{"formula": "Ba2PdGe", "sg": "No. 38", "xc": "r2SCAN", "small-sphere absorption in water over the 400–700 nm range [μm²/μm³]": 18, "small-sphere absorption in water over the 700–1350 nm range [μm²/μm³]": 5.9}
{"formula": "Ca4PtAu2", "sg": "No. 166", "xc": "r2SCAN", "real part of the dielectric function at 633 nm": -8.2, "imaginary part of the relative permittivity at 633 nm": 6.1}
{"formula": "CsMgCrF6", "sg": "No. 149", "xc": "r2SCAN+U", "principal component of the electric field gradient at the fluorine site [×10²¹ V/m²]": 7.21, "asymmetry parameter of the electric field gradient at F": 0.45}
{"formula": "Li2PuSe3", "sg": "No. 12", "xc": "r2SCAN", "net magnetization [μ_B/atom]": 0.0}
{"formula": "Sc2FeCu", "sg": "No. 123", "xc": "r2SCAN", "volume scaling exponent of the magnetic moment": 1.50, "modulus of hydrostatic compression [GPa]": 79.9}
{"formula": "Cs4PbCl6", "sg": "No. 167", "case": "holes", "xc": "HSE06+SOC", "remark": "The holes are so heavy that they may hop rather than move in bands, which the calculation assumes", "peak relaxation-time-normalized power factor at 300 K [×10¹⁰ W/(m K² s)]": 5.7, "peak relaxation-time-normalized power factor at 600 K [×10¹⁰ W/(m K² s)]": 5.0, "peak relaxation-time-normalized power factor at 900 K [×10¹⁰ W/(m K² s)]": 4.0}
{"formula": "Ca3Ir4Ge4", "sg": "No. 217", "case": "(111) surface", "xc": "PBEsol", "surface formation energy [J m⁻²]": 1.5}
{"formula": "Sc3IrO", "sg": "No. 63", "case": "neutral Va_{Sc} (15-fold site), 30 atoms/cell", "xc": "r2SCAN", "maximum change in position of a host atom [Å]": 0.239}
{"formula": "LiLaZr2N4", "sg": "No. 63", "xc": "r2SCAN", "modulus of the lanthanum nuclear quadrupole coupling e²Qq/h [MHz]": 39.5, "highest-frequency La NQR line [MHz]": 7.66, "principal component of the electric field gradient at the zirconium site [×10²¹ V/m²]": -3.84, "asymmetry parameter of the electric field gradient at Zr": 0.85, "modulus of the zirconium nuclear quadrupole coupling e²Qq/h [MHz]": 16.4, "highest-frequency Zr NQR line [MHz]": 4.44}
{"formula": "P31c Ge3N4(10-10) on Pnma GdScO3(001)", "xc": "r2SCAN+rVV10 with HSE06 band edges", "remark": "4f levels left out", "VBM of Ge3N4 relative to GdScO3 [eV]": 1.20, "CBM of Ge3N4 relative to GdScO3 [eV]": -1.26}
{"formula": "YZrRh", "sg": "No. 62", "xc": "r2SCAN", "average net Bader charge per Y atom [e]": 1.50, "average net Bader charge per Zr atom [e]": 1.16, "average net Bader charge per Rh atom [e]": -2.66}
{"formula": "Pr2MgFeO6", "sg": "C2/m", "xc": "Meep, on r2SCAN with the gap of HSE06", "wire-grid extinction ratio (ER) at λ = 193 nm [dB]": 17.9, "transmittance of the wire-grid polariser at a wavelength of 193 nm [%]": 40}
{"formula": "NiB4", "sg": "Cm", "xc": "r2SCAN", "nickel 3d occupation number per atom": 8.7, "centroid of the occupied Ni 3d PDOS (E_F = 0) [eV]": -2.37, "boron 2p occupation number per atom": 2.5, "centroid of the occupied B 2p PDOS (E_F = 0) [eV]": -6.31}
{"formula": "C2H6NI2", "sg": "No. 2", "xc": "r2SCAN+rVV10", "average net Bader charge per C atom [e]": 0.26, "average net Bader charge per H atom [e]": 0.22, "average net Bader charge per N atom [e]": -1.10, "average net Bader charge per I atom [e]": -0.37}
{"formula": "LaY2Bi2", "sg": "P4/mbm", "xc": "r2SCAN+rVV10", "Y-projected spin moment magnitude from a calculation with spin-orbit coupling [μB]": 0.22}
{"formula": "C14H24CuN2O10S4", "sg": "No. 2", "xc": "r2SCAN+rVV10", "compression modulus [GPa]": 17}
{"formula": "YZr2F11", "sg": "No. 72", "xc": "r2SCAN", "F rms displacement from equilibrium along a, ⟨u_a²⟩^(1/2), at 298 K [Å]": 0.113, "r.m.s. amplitude of vibration of fluorine parallel to the b axis at 298 K [Å]": 0.123, "F c-axis RMS displacement at 298 K [Å]": 0.159}
{"formula": "Zr3Mo4", "sg": "No. 139", "xc": "r2SCAN", "zirconium 4d occupation number per atom": 3.1, "centroid of the occupied Zr 4d PDOS (E_F = 0) [eV]": -1.71, "molybdenum 4d occupation number per atom": 5.2, "centroid of the occupied Mo 4d PDOS (E_F = 0) [eV]": -2.19}
{"formula": "Ba2(HF)3(AsF6)(BF4)2F", "sg": "P63/mmc", "xc": "r2SCAN", "cell volume per atom [Å³ per atom]": 14}
{"formula": "YScCuAg", "sg": "No. 99", "xc": "r2SCAN", "resistivity–mean free path product along the worst axis [×10⁻¹⁶ Ω m²]": 20.5}
{"formula": "rock-salt SnSe", "sg": "Fm-3m", "case": "+0.75% biaxial strain in the (111) plane", "xc": "HSE06", "cell volume per atom [Å³ per atom]": 27, "expt.": "unstrained SnSe (Fm-3m): volume = 27.27 Å³/atom (diffraction)"}
{"formula": "PbInBr3", "sg": "No. 11", "xc": "HSE06", "computed direct gap E_g^dir [eV]": 2.74, "computed band gap with SOC [eV]": 2.39, "computed SOC-corrected minimum direct gap [eV]": 2.42}
{"formula": "Gd3Sc5O12", "sg": "No. 230", "xc": "r2SCAN", "principal component of the electric field gradient at the gadolinium site [×10²¹ V/m²]": 8.30, "asymmetry parameter of the electric field gradient at Gd": 0.07, "modulus of the gadolinium nuclear quadrupole coupling e²Qq/h [MHz]": 255, "highest-frequency Gd NQR line [MHz]": 127, "principal component of the electric field gradient at the oxygen site [×10²¹ V/m²]": -1.73, "asymmetry parameter of the electric field gradient at O": 0.65}
{"formula": "RbBe2(BO3)F2", "sg": "R32", "xc": "r2SCAN", "remark": "signs depend on the cell's orientation", "ionic Pockels tensor component r11^ion [pm/V]": -0.05, "ionic Pockels tensor component r41^ion [pm/V]": 0.09}
{"formula": "Cd3Sn2SSe4", "sg": "No. 160", "case": "using the Cd3Zn2SSe4 cell parameters", "xc": "HSE06", "computed VBM–CBM gap [eV]": 0.4}
{"formula": "sodalite-type Li4Be3(PO4)3Br", "case": "absolute temperature 600 K", "xc": "r2SCAN", "50% thermal conductivity accumulation frequency [cm⁻¹]": 55, "90% thermal conductivity accumulation frequency [cm⁻¹]": 217}
{"formula": "Al2W3N6", "sg": "Cmcm", "xc": "HSE06", "computed direct gap E_g^dir [eV]": 2.01}
{"formula": "MgPt6Bi", "sg": "No. 123", "xc": "r2SCAN", "nearest-neighbour bond length d(Mg–Pt) [Å]": 2.77, "nearest-neighbour spacing d(Pt–Pt) [Å]": 2.77, "nearest-neighbour bond length d(Pt–Bi) [Å]": 2.84}
{"formula": "Dy3CuGeSe7", "sg": "No. 173", "case": "Zr_{Dy}, at the allowed chemical potentials that minimize its formation energy", "xc": "r2SCAN with HSE06 band edges", "remark": "further charges may be stable", "defect formation energy with E_F halfway between the VBM and CBM [eV]": 0.82}
{"formula": "BaSrGe3", "sg": "No. 65", "xc": "r2SCAN", "resistivity–mean free path product along the worst axis [×10⁻¹⁶ Ω m²]": 293}
{"formula": "Y12Co6Ge", "sg": "No. 204", "xc": "r2SCAN", "density of states at the Fermi energy [per eV per atom]": 0.50}
{"formula": "TlGdSiSe4", "sg": "P21", "xc": "r2SCAN+rVV10", "energy separation to the next valence band of the same spin [eV]": 0.03}